Measured properties

By experiment, one obtains for Te4Pd9 (P21/c, Z = 4, diffraction) a unit cell volume of 918.3 Å³.